{"compound": "orthorhombic Bi2O9PbTa2", "space_group": "Fmm2, no. 42", "method": "r2SCAN meta-GGA", "V/N [Å^3/atom]": 14.1}
{"compound": "monoclinic S4SiSr2", "space_group": "P2_1, no. 4", "method": "r2SCAN meta-GGA", "V/N [Å^3/atom]": 25.5}
{"compound": "TiH2", "space_group": "P63/mmc", "method": "r2SCAN meta-GGA", "V/N [Å^3/atom]": 7.2, "measured": "TiH2 (Fm-3m): volume 7.25 Å³/atom (diffraction)"}
{"compound": "orthorhombic I2SSc2Se", "space_group": "Pmm2, no. 25", "method": "vdW-DF-cx", "V/N [Å^3/atom]": 29.4}